With r2SCAN+rVV10, we obtain for CsRb2ZrCl8 (space group P2/m) an electron density of states mass of 4.5 m_e, an effective density of conduction states at 300 K of 2.4e+20 per cm³, a distance to the next conduction band of its spin of 2.06 eV, a hole mass of 0.31 m_e, a hole density of states mass of 4.2 m_e and an effective density of valence states at 300 K of 2.2e+20 per cm³.
Calculations on Zr$_2$Fe$_3$Ga (space group P6$_3$/mmc, #194) with r2SCAN with spin–orbit coupling yield an orbital moments (spins along a, Zr) of -0.004 μB.
Calculations on cubic trisilver phosphate with r2SCAN, of the electrons alone, at long wavelengths yield a refractive index of 2.025 and a birefringence of 0.000. In experiments on it, the refractive index is 1.975 (powder, at 589 nm, grain immersion in index oils).
Calculations on ordered Mg$_{0.75}$Hg$_{0.25}$Se (space group P$\bar{4}$3m, #215) (+2.4% (111) biaxial strain) with PBEsol+D3(BJ) yield a calculated band gap of 1.31 eV.
With r2SCAN+rVV10, we obtain for C12H11ClO (space group Cc) a shear modulus of 7.0 GPa, a Young's modulus of 17.8 GPa, a Poisson ratio of 0.27, a density of 1.48 g/cm³, a hydrostatic bulk modulus of 12.6 GPa and a universal anisotropy index of 2.5.
With r2SCAN, we obtain for Ca$_2$BiRhO$_6$ (space group P2$_1$/c, #14) a mean Bader basin volume (Ca) of 11.4 Å³, a mean Bader basin volume (Bi) of 13.1 Å³, a mean Bader basin volume (Rh) of 11.7 Å³ and a mean Bader basin volume (O) of 12.9 Å³.
With r2SCAN, we obtain for Ti$_{10}$Sn$_6$B (space group P$\bar{3}$1m, #162) a states at the Fermi level per eV per atom of its element (Ti 3d) of 1.11, a states at the Fermi level per eV per atom of its element (Sn 5s) of 0.004, a states at the Fermi level per eV per atom of its element (Sn 5p) of 0.088 and a states at the Fermi level per eV per atom of its element (B 2p) of 0.15.
With r2SCAN, we obtain for YbIrGe (space group Pnma) a mean Bader charge (Yb) of 1.47 e, a mean Bader charge (Ir) of -1.35 e and a mean Bader charge (Ge) of -0.12 e.
With HSE06 with spin–orbit coupling, we obtain for holes in ZnMoN2 (space group P63/mmc) a highest power factor over relaxation time (300 K) of 3.3 ×10¹⁰ W/(m K² s) and a highest power factor over relaxation time (600 K) of 11 ×10¹⁰ W/(m K² s).
With HSE06, we obtain for Rb$_2$OsO$_2$F$_4$ (space group C2/m, #12) a calculated band gap of 3.15 eV.
With r2SCAN, we obtain for a Ti$_3$SnC(021) slab (space group Cmcm, #63) (terminated by Ti over Sn and, on the other side, terminated by Ti over C and Ti) a mean surface energy of 2.02 J/m² and a mean tensile surface stress averaged over directions of 1.4 N/m.
Calculations on the H interstitial in K$_2$SrP$_4$O$_{12}$ (space group I$\bar{4}$, #82) with r2SCAN with HSE06 band edges yield a transition level above valence band (+1/-1) of 4.31 eV and a transition level below conduction band (+1/-1) of 3.33 eV.
With r2SCAN, we obtain for Ba2CuReO6 (space group R-3m) an electron mass (in the ab plane) of 1.5 m_e and an electron mass (along c) of 3.4 m_e.
With vdW-DF3-opt2, we obtain for ZrTe$_5$ (zirconium pentatelluride) (space group Cmcm, #63) a volume of 33.2 Å³ per atom.
With r2SCAN, we obtain for Sr3In11 (space group Immm) (remark: without LO-TO splitting) a top optical phonon of 157 cm⁻¹.
Calculations on Pm-3m LaPb3(110) on P63mc AlN(11-20) with r2SCAN+rVV10 with HSE06 band edges (remark: this method failed a lab check: a barrier's change between two metals on one substrate) yield an electron barrier of 2.53 eV and a hole barrier of 3.11 eV.
With r2SCAN, we obtain for Sr$_2$Pd$_{12}$P$_7$ (space group P$\bar{3}$, #147) a plasma frequency of 2.54 eV, a rms Fermi velocity of 2.69 ×10⁵ m/s, a resistivity times mean free path of 22.5 ×10⁻¹⁶ Ω m², a lowest plasma frequency of 2.21 eV, a highest plasma frequency of 3.09 eV and a resistivity times mean free path along best axis of 16.5 ×10⁻¹⁶ Ω m².
Calculations on a Nb$_4$B$_2$SnGe(11$\bar{2}$0) slab (space group P$\bar{6}$m2, #187) (4.9 Å slab) with r2SCAN yield a mean distance to the nearest neighbour of 2.324 Å, a distance between the film's outermost nuclei of 3.357 Å and a shortest distance between two atoms of 2.143 Å.
With r2SCAN, we obtain for ScAlGe2 (space group I4/mmm) a quadrupole coupling size (Al) of 0.510 MHz and a highest NQR line (Al) of 0.153 MHz.
Calculations on Sr$_3$PbTe$_4$ (space group P4/mmm, #123) with r2SCAN+rVV10 yield a calculated least direct gap of 1.66 eV and a calculated band gap with spin-orbit coupling of 1.00 eV.
Calculations on SiAlO$_x$N$_y$ glass (Si:Al = 78:22, O:N = 79:21) with r2SCAN+rVV10 (remark: a learned potential made the glass; this method failed its lab check; its conductivities tend to be low) yield a Allen-Feldman thermal conductivity at 300 K of 1.02 W/(m K) and a thermal diffusivity at 300 K of 0.533 mm²/s.
With r2SCAN, we obtain for NbPdS2 (space group P63/mmc) an absorption of a small sphere in water (400 to 700 nm) of 13 μm²/μm³ and an absorption of a small sphere in water (700 to 1350 nm) of 7.7 μm²/μm³.
Calculations on La$_6$NiRuIn$_2$ (space group R$\bar{3}$, #148) with r2SCAN yield an interband ε2 (3 eV) of 12 and an interband ε2 (5 eV) of 7.4.
Calculations on Ba$_3$SrSb$_2$O$_9$ (space group P$\bar{1}$, #2) (evaluated at temperature T = 300 K) with r2SCAN yield a lattice thermal conductivity within one 100 nm grain (a) of 0.74 W/(m K), a lattice thermal conductivity within one 100 nm grain (b) of 0.76 W/(m K) and a lattice thermal conductivity within one 100 nm grain (c) of 0.78 W/(m K).
With HSE06, we obtain for Fe$_2$SiO$_5$ (space group I4$_1$/amd, #141) a mean altermagnetic splitting in HSE06 of 0.108 eV.
With r2SCAN, we obtain for LiVSeS (space group P6$_3$mc, #186) a distance to the next valence band of its spin of 0.00 eV.
Calculations on La3CuO6 (space group P2/m) (at 600 K) with r2SCAN yield a lattice thermal conductivity within one 100 nm grain (a) of 2.5 W/(m K), a lattice thermal conductivity within one 100 nm grain (b) of 2.7 W/(m K) and a lattice thermal conductivity within one 100 nm grain (c) of 2.3 W/(m K).
Calculations on tetragonal AlInAs$_2$(100) [zincblende (110)] deposited on tetragonal CuInSe$_2$(110) with r2SCAN+rVV10 with HSE06 band edges (remark: not checked against measurements) yield a valence offset (film less substrate) of 0.18 eV and a conduction offset (film less substrate) of 0.83 eV.
Calculations on CaAl$_2$Te$_4$ (space group Cccm, #66) with r2SCAN+rVV10 yield a mean Bader basin volume (Ca) of 16.1 Å³, a mean Bader basin volume (Al) of 8.0 Å³ and a mean Bader basin volume (Te) of 46.4 Å³.
Calculations on Ag3CuTeS (space group P21) with HSE06+D3 yield a bulk modulus in HSE06 of 63 GPa, a shear modulus in HSE06 of 15 GPa, a Young's modulus in HSE06 of 41 GPa, a mean sound speed of 1.55 km/s and a shear modulus of the softest plane and direction of 8.2 GPa.
Calculations on Cs3Ag2I (space group C2/c) with PBEsol yield a calculated band gap of 1.64 eV.
With r2SCAN, we obtain for Pd$_2$CuGa$_6$ (space group P$\bar{3}$m1, #164) a states at the Fermi level of 0.30 per eV per atom.